Calculated properties

Q: What does Boltzmann equation in PET-MAD, on a structure that the potential relaxed and DFT didn't give for NaLa2PaO6 (P-3m1) (temperature: 300)?
A: The proportion of lattice thermal conductivity due to interband phonon tunnelling at 300 K (Boltzmann transport, machine-learned interatomic potential) is 20 %, the fraction of the scattering of heat-carrying phonons arising from four-phonon (4ph) processes at 300 K in a Boltzmann transport calculation with a machine learning interatomic potential (MLIP) is 14 % and the phonon mean free path at 50% cumulative lattice thermal conductivity at 300 K (BTE, machine-learning potential) is 4.5 nm.

Task: estimate the r2SCAN result for CsFeVSe4 (I-4).
Answer: magnetic moment per atom 0.00 μB/atom

Q: What does PBE give for PbVTe3 (Cmcm)?
A: The mass density is 6.25 g/cm^3, the energy relative to competing phases is 187 meV/atom, the cohesive energy is 3.28 eV atom⁻¹ and the density of states at the Fermi level is 0.59 per eV per atom.

Task: estimate the HSE06@PBE result for ordered Al0.5Ga0.5N (P-4m2).
Answer: calculated direct band gap 4.056 eV

Q: What does r2SCAN give for MnFeIr4 (Pmmm)?
A: The calculated E_gap is 0.00 eV.

Task: estimate the r²SCAN+rVV10 result for Ta2RhIrSn2 (I-42d).
Answer: magnetic moment per atom 0.00 μB/atom

Q: What does r²SCAN+rVV10 give for Li4Ba5Cd2S9 (R-3m)?
A: The magnetic moment per atom is 0.00 μB/atom.

Task: estimate the RPBE result for the (0001) surface of Ni3AgGe (P-3) (remark: relaxed again to a volume 8% larger than its try's).
Answer: E_ads(O) from RPBE 2.25 eV, ΔE_ads(OOH) at the RPBE level 4.06 eV and RPBE adsorption energy of O relative to that of OOH -1.81 eV

Task: estimate the PBEsol result for ordered Zn0.75Cd0.25Te (P-43m).
Answer: arithmetic mean of the Voigt and Reuss shear moduli 20.65 GPa, E_VRH 54.23 GPa, highest Γ-point phonon frequency of the simulation cell 179.6 cm-1, formation energy referenced to the F-43m phases of CdTe and ZnTe 9.815 meV/atom, Poisson's ratio νH in the Hill approximation 0.313 and aggregate compressional wave velocity VP 3.630 km s⁻¹

Task: estimate the DD-RSH-CAM with spin-orbit coupling result for LiZn2AlS4 (I-4).
Answer: calculated E_gap 4.89 eV

Task: estimate the PET-OMAD-S (machine-learned potential) result for a (11-20) slab of BaSn5 (P6/mmm) (5.3 Å film).
Answer: specific surface energy 0.35 J m-2

Task: estimate the r2SCAN result for DyCo2B2 (I4/mmm).
Answer: mean atomic volume 11.7 Å³/atom

Q: What does rev-vdW-DF2 give for InTeI (R-3m)?
A: The mean atomic volume is 39.7 Å³/atom.
When InTeI (P21/c) is measured, the volume is 38.96 Å³/atom (diffraction).

Q: What does r²SCAN+U give for CrMoO3 (R-3)?
A: The maximum magnetic moment on an individual atom is 2.42 Bohr magnetons, the saturation magnetisation μ_0M_s is 0.00 T and the energy gain of the FM state over the most stable alternative spin configuration is -171 meV per magnetic atom.

Q: What does r²SCAN+U give for Co9O10 (P2)?
A: The magnetic moment per atom is 0.00 μB/atom.

Task: estimate the PBEsol result for ScAlN2 (R3m) (+1% uniaxial strain along [1-100], other dimensions held) (remark: doubtful).
Answer: directionally averaged hole effective mass (harmonic mean) 2.159 mₑ